Calculated properties

Ag5Al2F12 (space group C2/m) was studied in r²SCAN, where its volume per atom equals 13.9 Å^3/atom.
monolayer SnS2 on TiSe2 was studied in r²SCAN+rVV10, where its rigid work of separation equals 0.245 J m⁻², its interfacial spacing equals 3.309 Å, its WF of the contact equals 5.520 eV and its vacuum level shift on adding the 2D layer equals -0.061 eV.
Within r²SCAN, monoclinic Mg₅Ga₄ (space group C2/m) is found to have a real dielectric function ε1(633 nm) of -6.0 and an ε″(633 nm) of 29.
Within PET-MAD-S 1.6 (machine-learned potential), Ba2AsCl (space group P4/mmm) is found to have a C44 of 15.15 GPa, a νH of 0.231, a longitudinal acoustic velocity (polycrystalline average) of 3.755 km/s, a transverse wave speed cT in a polycrystalline solid of 2.221 km/s and a ΘD (elastic) of 221.9 K.
Within GGA-PBEsol, a Ti-on-In substitution in thortveitite-type In₂Si₂O₇ (1 out of 8) is found to have a substitution energy E_sub of -2.74 eV.
Within HSE, F on O's site in NaPO3NH3 (space group P63) is found to have a (+/-) thermodynamic transition level above the valence band edge of 4.72 eV and a (+/-) thermodynamic transition level below the conduction band edge of 2.35 eV.
cubic NaSrSb (space group F4̄3m) was studied in RPA@r²SCAN, where its formation enthalpy equals -0.95 eV/atom.
Within r²SCAN+rVV10, tetragonal Tl₂CdSe₄ (space group I4̄) is found to have an ab-plane hole mass of 0.56 m_0 and a hole effective mass along the c axis of 0.70 m_0.
Within r²SCAN+SOC, conduction-band electrons in D022 VAl₃ (remark: The undoped crystal's own electrons and holes change the coefficient by 10 μV/K or more up to 10²⁰ per cm³ at 300 K, up to 10²¹ at 600 K and up to 10²¹ at 900 K, and the second set's often at heavier doping and lower temperature too. Those values, of which some even have their sign reversed, hang on the overlap, and on giving electrons and holes the same relaxation time. HSE06 gives these bands no gap) is found to have a S at carrier concentration 1e+18 cm⁻³ and T = 900 K of 5 μV K⁻¹, a S at carrier concentration 1e+19 cm⁻³ and T = 900 K of 4 μV K⁻¹, a S at carrier concentration 1e+20 cm⁻³ and T = 900 K of -1 μV K⁻¹ and a S at carrier concentration 1e+21 cm⁻³ and T = 900 K of -42 μV K⁻¹.
Within PET-MAD-S 1.6 (machine-learned potential), rhombohedral In₅As₂P₃ (space group R3m) (remark: without LO-TO splitting) is found to have a maximum zone-center phonon frequency (no LO-TO splitting) of 329 cm-1.
In experiments on NiGa (Pm-3m), the volume is 12.02 Å³/atom (diffraction). B2 NiGa (space group Pm-3m) was studied in r²SCAN-L, where its volume per atom equals 12.2 Å^3/atom.
Within GGA-PBEsol, rhombohedral Pb₇Se₃Te₄ (space group R3̄m) is found to have an average electron effective mass of 0.12 m_0.
Zr2Al3 (space group Fdd2) (-3% biaxial strain in the (001) plane, other dimensions held) was studied in r²SCAN, where its mean NN distance equals 2.674 Å, its distance from aluminum to the closest atom in its first coordination shell equals 2.585 Å and its largest Al–ligand distance in the first coordination shell equals 3.333 Å.
When unstrained La2O3 (P-3m1) is measured, the band gap is 6.0 eV (approximate). hexagonal La2O3 (space group P-3m1) (+2% uniaxial strain along [1-100], other dimensions held) was studied in DD-RSH-CAM, where its calculated electronic band gap equals 6.22 eV.
Within r²SCAN, YZrPt6 (space group P4/mmm) is found to have an elastic shear modulus of 90.0 GPa, a Young's modulus of elasticity of 236 GPa, a negative ratio of transverse to axial strain of 0.31, a crystallographic density Dx of 16.8 g/cc, a modulus of hydrostatic compression of 210 GPa and an elastic anisotropy index Aᵁ of 0.36.
monoclinic MgCdTe₂ (space group Pm) was studied in r²SCAN+rVV10, where its average phonon frequency of the Mg atoms equals 224 cm-1, its average phonon frequency of the Cd atoms equals 95 cm-1 and its average phonon frequency of the Te atoms equals 97 cm-1.
Within r²SCAN, hexagonal Ni₂TaSn (space group P6₃/mmc) is found to have an absorption cross section per particle volume (C_abs/V) for a small sphere immersed in water, 400 to 700 nm of 8.9 μm²/μm³ and an absorption cross section per particle volume (C_abs/V) for a small sphere immersed in water, 700 to 1350 nm of 3.8 μm²/μm³.
A Mg-on-Cu substitution in stannite Cu₂ZnSiTe₄ (space group I4̄2m) (growth conditions giving the lowest defect formation energy) was studied in r²SCAN+rVV10 with HSE06 band edges (remark: further charges may be stable), where its formation energy (charge +1, Fermi level at VBM) equals 0.41 eV and its formation energy (charge 0, Fermi level at VBM) equals 1.42 eV.
Within HSE06+SOC, conduction-band electrons in rhombohedral BaSiO₃ (space group R3̄m) is found to have a S at carrier concentration 1e+18 cm⁻³ and T = 900 K of -533 μV K⁻¹, a S at carrier concentration 1e+19 cm⁻³ and T = 900 K of -337 μV K⁻¹ and a S at carrier concentration 1e+20 cm⁻³ and T = 900 K of -158 μV K⁻¹.
Within r²SCAN, the C15 YbRh₂(100) surface (terminated by half a plane of Rh, with Yb beneath) is found to have a work function φ of 3.75 eV.
orthorhombic FrNa₂BS₃ (space group Pmmn) was studied in r²SCAN+rVV10, where its volume per atom equals 24.8 Å^3/atom.
Within r²SCAN, monoclinic Gd₂SCl₄ (space group C2/c) is found to have an energy difference from the first conduction band to the next with the same spin of 0.00 eV, an effective mass (holes) of 3.3 m_0, a density of states effective mass of holes of 6.2 m_0, a valence band effective density of states Nv at 300 K of 3.8e+20 cm⁻³ and a splitting between the top valence band and the next same-spin band of 0.00 eV.
hexagonal MgPdPt (space group P6₃/mmc) was studied in r²SCAN, where its Pd 4d partial density of states at the Fermi level per eV per Pd atom equals 0.39 and its Pt 5d partial density of states at the Fermi level per eV per Pt atom equals 0.64.
orthorhombic SrPt₂In₅ (space group Immm) was studied in r²SCAN, where its second-order elastic constant C11 equals 103 GPa, its second-order elastic constant C12 equals 59.9 GPa, its second-order elastic constant C13 equals 38.8 GPa, its second-order elastic constant C22 equals 132 GPa, its second-order elastic constant C23 equals 62.9 GPa and its second-order elastic constant C33 equals 112 GPa.